{"formula": "B-tantala", "sg": "C2/c, monoclinic", "case": "vanadium substituting for tantalum", "xc": "r²SCAN with HSE06 band edges", "remark": "further charges may be stable", "unpaired electrons (charge 0)": 0.00, "unpaired electrons (charge -1)": 1, "unpaired electrons (charge -2)": 2, "unpaired electrons (charge -3)": 3}
{"formula": "Pm6US12", "sg": "R-3, rhombohedral", "xc": "r²SCAN+rVV10", "electron density of states mass [m_e]": 20, "effective density of conduction states at 300 K [per cm³]": 2.3e+21, "distance to the next conduction band [eV]": 0.33, "hole mass [m_e]": 3.8, "hole density of states mass [m_e]": 8.9, "effective density of valence states at 300 K [per cm³]": 6.7e+20}
{"formula": "Au4AgIn", "sg": "Cmmm, orthorhombic", "xc": "mBEEF", "density of states within about 0.4 eV of the Fermi level [states/eV per atom]": 0.288}
{"formula": "ZnMoN2", "sg": "P6_3/mmc, hexagonal", "case": "conduction-band electrons", "xc": "HSE06 + SOC", "Seebeck coefficient at 300 K (doping 1e+18 per cm³) [μV/K]": -563, "Seebeck coefficient at 300 K (doping 1e+19 per cm³) [μV/K]": -366, "Seebeck coefficient at 300 K (doping 1e+20 per cm³) [μV/K]": -178, "Seebeck coefficient at 300 K (doping 1e+21 per cm³) [μV/K]": -53}
{"formula": "Ag2MnGeS4", "sg": "I-42m, tetragonal", "xc": "r²SCAN", "electrons per atom (filled shells, Ag 4d)": 9.8, "band centre from the valence band top (filled shells, Ag 4d) [eV]": -3.14, "electrons per atom (filled shells, Mn 3d)": 5.3, "band centre from the valence band top (filled shells, Mn 3d) [eV]": -2.80, "electrons per atom (filled shells, Ge 4s)": 1.2, "band centre from the valence band top (filled shells, Ge 4s) [eV]": -10.57}
{"formula": "Ag2In", "sg": "I4/mmm, tetragonal", "xc": "r²SCAN", "field gradient Vzz (Ag) [×10²¹ V/m²]": -1.59, "field gradient's asymmetry (Ag)": 0.00, "field gradient Vzz (In) [×10²¹ V/m²]": -6.81, "field gradient's asymmetry (In)": 0.00, "quadrupole coupling size (In) [MHz]": 127, "highest NQR line (In) [MHz]": 21.2}
{"formula": "Ca3Al2P4", "sg": "C2/c", "case": "P vacancy, site 8f at 0.16 0.09 0.94, in the growth that favours it most", "xc": "r²SCAN with HSE06 band edges", "formation energy with Fermi level at valence band top (charge +3) [eV]": 0.19, "formation energy with Fermi level at valence band top (charge +2) [eV]": 0.23, "formation energy with Fermi level at valence band top (charge +1) [eV]": 0.41, "formation energy with Fermi level at valence band top (charge 0) [eV]": 1.81, "formation energy with Fermi level at valence band top (charge -1) [eV]": 3.51, "formation energy with Fermi level at valence band top (charge -2) [eV]": 5.70}
{"formula": "CuAl3P2Se2", "sg": "P-4m2", "case": "self-trapped electron", "xc": "r²SCAN", "remark": "no self-trapped carrier was found", "trapping energy [eV]": 0.00}
{"formula": "Hf3Ti3CoAs2", "sg": "P-62m, hexagonal", "xc": "r²SCAN", "states at the Fermi level per eV per atom of its element (Hf 5d)": 0.69, "states at the Fermi level per eV per atom of its element (Ti 3d)": 1.12, "states at the Fermi level per eV per atom of its element (Co 3d)": 0.75, "states at the Fermi level per eV per atom of its element (As 4s)": 0.006, "states at the Fermi level per eV per atom of its element (As 4p)": 0.048}
{"formula": "fergusonite yttrium niobate", "case": "N_O defect, at (0.25, 0.47, 0.2), Wyckoff 8f, defect E_form minimized over allowed chemical potentials", "xc": "r²SCAN with HSE06 band edges", "formation energy with Fermi level in mid gap [eV]": 1.88}
{"formula": "SrMnO2Br", "sg": "Cmcm, orthorhombic", "xc": "r²SCAN+U", "field gradient Vzz (Br) [×10²¹ V/m²]": 2.20, "field gradient's asymmetry (Br)": 0.20, "quadrupole coupling size (Br) [MHz]": 16.4, "highest NQR line (Br) [MHz]": 8.25}
{"formula": "Y2ScAgO", "sg": "P4/mmm, tetragonal", "xc": "r²SCAN", "unscreened plasma energy of free electrons [eV]": 3.00, "least unscreened plasma energy over polarisations [eV]": 2.93, "lowest plasmon [eV]": 7.28, "sunlight absorbed by an opaque piece [%]": 50, "daylight through a 10 nm film [%]": 27, "width of hyperbolic range [eV]": 0.00}
{"formula": "D022 TaNi3", "xc": "PBEsol + SOC", "plasma energy [eV]": 4.3, "root mean square Fermi speed [×10⁶ m/s]": 0.46, "states of both spins at Fermi level [per eV per atom]": 0.38, "electron phonon coupling lambda": 0.16, "transport electron phonon coupling": 0.16, "phonon energy below which half of the transport coupling lies [meV]": 22}
{"formula": "non-crystalline Ge0.41Te0.24Se0.05S0.3", "xc": "r²SCAN with HSE06's shift", "remark": "a learned potential made the glass; this method failed a lab check: Tauc gap, between like materials", "computed Tauc gap [eV]": 0.873}
{"formula": "K2MnGeBr6", "sg": "R-3, rhombohedral", "xc": "r²SCAN+U+rVV10", "energy above hull [meV/atom]": 42, "density [g/cm³]": 3.76}
{"formula": "Mn2RhCu", "sg": "Pmm2, orthorhombic", "xc": "r²SCAN", "permittivity at 633 nm (ε1)": 3.5, "permittivity at 633 nm (ε2)": 26}
{"formula": "HgCd2SeS2", "sg": "Cmc21", "case": "holes", "xc": "HSE06 + SOC", "highest power factor over relaxation time (300 K) [×10¹⁰ W/(m K² s)]": 7.7, "highest power factor over relaxation time (600 K) [×10¹⁰ W/(m K² s)]": 24, "highest power factor over relaxation time (900 K) [×10¹⁰ W/(m K² s)]": 41}
{"formula": "barium orthoarsenate (Ba3(AsO4)2)", "sg": "R-3m, rhombohedral", "case": "As_i defect, growth conditions giving the lowest defect formation energy", "xc": "r²SCAN with HSE06 band edges", "formation energy with Fermi level at valence band top (charge -3) [eV]": 17.74}
{"formula": "AgCuHgGeSe4", "sg": "I-4, tetragonal", "xc": "HSE", "computed least direct gap [eV]": 0.42, "computed band gap with spin-orbit coupling [eV]": 0.34, "computed least direct gap with spin-orbit coupling [eV]": 0.34}
{"formula": "Mg7S2Se3Te2", "sg": "R3m, rhombohedral", "xc": "r²SCAN", "lowest optical phonon at the zone centre (negative if imaginary) [cm⁻¹]": 25.04}
{"formula": "Ca3SiO", "sg": "Imma", "case": "F on O's site", "xc": "r²SCAN with HSE06 band edges", "transition level above valence band (+1/0) [eV]": 0.59, "transition level below conduction band (+1/0) [eV]": 0.00}
{"formula": "Ba2Au2AsP", "sg": "P-6m2, hexagonal", "xc": "r²SCAN+rVV10", "states at the Fermi level per eV per atom of its element (Ba 5d)": 0.095, "states at the Fermi level per eV per atom of its element (Au 5d)": 0.013, "states at the Fermi level per eV per atom of its element (As 4s)": 0.001, "states at the Fermi level per eV per atom of its element (As 4p)": 0.060, "states at the Fermi level per eV per atom of its element (P 3p)": 0.026}
{"formula": "InSiTe3", "sg": "P-31m, trigonal", "xc": "HSE06+D3", "computed band gap [eV]": 1.05}
{"formula": "copper(I) tetrabromoaluminate (CuAlBr4)", "sg": "P-42c, tetragonal", "xc": "r²SCAN+rVV10", "volume [Å³ per atom]": 27.8, "experiment": "volume = 29.04 Å³/atom (293 K, diffraction)"}
{"formula": "antiperovskite Tb3AlC", "xc": "r²SCAN", "elastic constant (C11) [GPa]": 176, "elastic constant (C12) [GPa]": 33.9, "elastic constant (C44) [GPa]": 61.6}
{"formula": "Y2CS", "sg": "R3m, rhombohedral", "case": "-0.75% equibiaxial strain in (11-20)", "xc": "r²SCAN", "volume [Å³ per atom]": 19.0}
{"formula": "Mo2S3Te", "sg": "C2/m, monoclinic", "case": "two-dimensional crystal, layer count 1", "xc": "HSE06+D3", "remark": "doubtful", "surface electron affinity [eV]": 3.37}
{"formula": "Mo4V2C3", "sg": "P31m, trigonal", "xc": "r²SCAN", "energy of formation [eV per atom]": -0.30}
{"formula": "C15H13CdN3O5S", "sg": "P-1", "xc": "r²SCAN+rVV10", "nearest neighbours (H–O) [Å]": 0.97, "nearest neighbours (H–C) [Å]": 1.08, "nearest neighbours (N–C) [Å]": 1.33, "nearest neighbours (O–S) [Å]": 1.46, "nearest neighbours (N–Cd) [Å]": 2.32}
{"formula": "Ca2Rh2Sn", "sg": "Immm, orthorhombic", "xc": "r²SCAN", "colour CIELAB (L*)": 76, "colour CIELAB (a*)": -3, "colour CIELAB (b*)": 1, "colour CIELAB (C*)": 3}
{"formula": "Cu4Zr2Te5S", "sg": "Cm, monoclinic", "case": "+4.5% equibiaxial strain in (001)", "xc": "HSE", "lattice constant a [Å]": 20.96, "lattice constant b [Å]": 4.239, "lattice constant c [Å]": 7.116, "density [g/cm³]": 5.896, "mean distance to the nearest neighbour [Å]": 2.565, "shortest distance from S to its first shell of neighbours [Å]": 2.281}
{"formula": "Li2TlPO4", "sg": "I-42m, tetragonal", "case": "under uniaxial strain of -1.5% in the [100] direction", "xc": "LDA+SOC", "lowest optical phonon at the zone centre (negative if imaginary) [cm⁻¹]": 59.59}